First-principles data

Task: estimate the r2SCAN result for Ag2HgGeSe4 in Pmn21 (-1% biaxial strain in the (001) plane).
Answer: lattice constant a 8.160 Å, lattice constant b 7.299 Å, lattice constant c 7.054 Å, density 6.362 g/cm³, mean distance to the nearest neighbour 2.463 Å and shortest distance from Hg to its first shell of neighbours 2.641 Å

Task: estimate the r2SCAN result for AuNb2Pt in Cmmm.
Answer: lattice constant a 5.647 Å, lattice constant b 8.357 Å, lattice constant c 2.832 Å, density 14.36 g/cm³ and mean distance to the nearest neighbour 2.824 Å

Q: What does HSE06+D3 give for C5H4N2O3Se2 in P-1 (at 1.5 GPa)?
A: The lattice constant a is 5.850 Å, the lattice constant b is 7.361 Å, the lattice constant c is 8.993 Å, the density is 2.801 g/cm³, the mean distance to the nearest neighbour is 1.247 Å and the shortest distance from C to its first shell of neighbours is 1.213 Å.

Q: What does r2SCAN give for Ti4AgAl5 in P4/mmm?
A: The lattice constant a is 2.837 Å, the lattice constant c is 19.98 Å, the density is 4.484 g/cm³, the mean distance to the nearest neighbour is 2.818 Å, the shortest distance from Ag to its first shell of neighbours is 2.835 Å and the longest distance from Ag to its first shell of neighbours is 2.837 Å.

Q: What does HSE06 give for SrN6 in Fddd?
A: The lattice constant a is 6.118 Å, the lattice constant b is 11.58 Å, the lattice constant c is 12.03 Å, the density is 2.675 g/cm³ and the mean distance to the nearest neighbour is 1.384 Å.
As measured, it has a = 6.12, b = 11.546, c = 11.826 Å (single crystal, single-crystal X-ray diffraction, on the paper's own axes) and a density of 2.73 g/cm³.

Q: What does HSE06+D3 give for ZrS2 in P63mc (+2.4% uniaxial strain along [0001])?
A: The lattice constant a is 3.660 Å, the lattice constant c is 12.42 Å, the density is 3.579 g/cm³, the mean distance to the nearest neighbour is 2.557 Å, the shortest distance from Zr to its first shell of neighbours is 2.557 Å and the longest distance from Zr to its first shell of neighbours is 2.557 Å.
In experiments on unstrained ZrS2 (hexagonal, P-3m1), the density is 3.82 g/cm³ (theoretical density).

Task: estimate the PBEsol result for a (100) thin film of Ni4Pd (slab thickness ca. 7 Å, Miller indices {211} referred to the underlying cubic lattice).
Answer: lattice constant a 2.552 Å, lattice constant b 6.164 Å, mean distance to the nearest neighbour 2.397 Å and height between the outermost atoms 6.096 Å

Q: What does r2SCAN give for YScAl2N4 in C2/m (+1.2% biaxial strain in the (010) plane)?
A: The lattice constant a is 10.30 Å, the lattice constant b is 3.067 Å, the lattice constant c is 5.598 Å, the density is 4.636 g/cm³, the mean distance to the nearest neighbour is 2.106 Å and the shortest distance from N to its first shell of neighbours is 2.045 Å.